Formula	Space group	System	Theory	Remark	Result	experiment
O8 Ti1 V1 Zr2	I$\bar{4}$2m	-	r2SCAN	-	highest magnetic moment on any atom 0.71 μ_B; net magnetization 0.09 T; energy advantage of parallel spin alignment over the best alternative arrangement 1 meV per magnetic atom	-
Br3 Fe1 Tl1	Pnma	-	r2SCAN+U+rVV10	-	net magnetic moment μ 0.0 μB/atom	-
vacancy-ordered double perovskite Cs$_2$SnCl$_6$	-	at 6 GPa	PBEsol	-	lowest Γ-point phonon frequency excluding acoustic modes (imaginary reported as negative) 68.95 cm-1; orientation-averaged phonon thermal conductivity at 300 K 1.687 W m⁻¹ K⁻¹; orientation-averaged phonon thermal conductivity at 300 K for isotopically pure material 1.703 W m⁻¹ K⁻¹	-
K4SeS	R-3m	-	an independent-particle absorption spectrum (r2SCAN, shifted to HSE06's gap)	-	birefringence at a wavelength of 589 nm 0.001; index of refraction at 589 nm 1.86; theoretical absorption onset relative to the band gap 0.20 eV	-
delafossite CuCoO2	R-3m	-	r2SCAN+U	-	average sound velocity v$_m$ 3.80 km s⁻¹; fastest elastic wave speed in any crystal direction 9.41 km s⁻¹; slowest speed of sound in any crystal direction 2.45 km s⁻¹; longitudinal acoustic impedance of the polycrystalline aggregate 45.0 MRayl; κ$_{min}$ (Cahill, 300 K) 1.33 W m⁻¹ K⁻¹	-
In1 Na1 Se2	R$\bar{3}$m	+3.6% biaxial strain in the (0001) plane	PBE	-	volume 26 Å³ per atom	unstrained In1 Na1 Se2 (R-3m): volume 23.79 Å³/atom (diffraction)
Be	P6$_3$/mmc	+2.4% uniaxial strain along [0001]	r2SCAN	doubtful	electrical resistivity at 300 K 4 μΩ-cm	unstrained Be (P63/mmc): resistivity 4.2 μΩ cm (polycrystal, commercially pure grade, up to 1.5% BeO)
Cr1 F3 Na1	Cc	-	r2SCAN	the magnetic order is undecided	highest magnetic moment on any atom 3.09 μ_B; net magnetization 0.71 T; energy advantage of parallel spin alignment over the best alternative arrangement 0.0 meV per magnetic atom	-
I1 Sb1 Se1	Pnma	-	HSE06	-	theoretical smallest direct gap 2.07 eV	-
cubic Heusler Ni$_2$MnGa	-	-	r2SCAN	-	highest magnetic moment on any atom 3.65 μ_B; net magnetization 1.15 T; absolute spin polarisation at the Fermi level 57 %; energy advantage of parallel spin alignment over the best alternative arrangement 40 meV per magnetic atom	ordered moment 2.74 μB (L2_1, for Mn, extrapolated to 0 K, polarised neutron scattering), saturation magnetisation 0.603 T (Heusler, 290 K)
Ba1 Ge1 Li2 Se4	I$\bar{4}$2m	-	r2SCAN	-	electronic dielectric constant 5.18; lowest optical phonon frequency ω$_{opt}$(Γ) 65 cm-1; highest phonon frequency at Γ with the non-analytical term correction 348 cm-1; average polar-mode frequency ⟨ω⟩ 128 cm-1	-
Cu2 Ni1	I4/mmm	-	r2SCAN	-	net magnetic moment μ 0.0 μB/atom	-